First-principles data

Task: estimate the r2SCAN result for gallium sesquiselenide (Ga2Se3) [R-3c].
Answer: V/N 22 Å3/atom
In experiments on Ga2Se3 (Cc), the volume is 24.56 Å³/atom (diffraction).

Task: estimate the r2SCAN result for Pt2ZnGa3 [Pmc21].
Answer: V/N 15 Å3/atom

Q: What does PBEsol give for Cd2Al3GaTe8 [C2]?
A: The V/N is 32 Å3/atom.

Q: What does r2SCAN give for Sr3RhTi2O9 [P-3m1]?
A: The V/N is 12 Å3/atom.

Task: estimate the HSE06 result for Y2Ge2O7 [C2/m].
Answer: V/N 14 Å3/atom
Experimentally, Y2Ge2O7 (P41212) has a volume of 13.02 Å³/atom (diffraction).

Task: estimate the r2SCAN result for SrAu3In3 [Pmmn].
Answer: V/N 23 Å3/atom

Task: estimate the r2SCAN result for Pd6Te [R-3m].
Answer: V/N 16 Å3/atom

Q: What does r2SCAN give for Zr4AlGe [P4/mcc]?
A: The V/N is 21 Å3/atom.

Task: estimate the r²SCAN+rVV10 result for BeNH [P4/nmm].
Answer: V/N 7 Å3/atom

Q: What does r²SCAN+rVV10 give for K2BaThS4 [P2/m]?
A: The V/N is 30 Å3/atom.

Task: estimate the r²SCAN+D3(BJ) result for Bi3Se4 [R-3m] (-1% biaxial strain in the (0001) plane).
Answer: V/N 29 Å3/atom
Measurements on unstrained Bi3Se4 (R-3m) find a volume of 29.67 Å³/atom (diffraction).

Task: estimate the HSEsol result for inverse spinel diiron nickel tetraoxide [Imma].
Answer: V/N 10 Å3/atom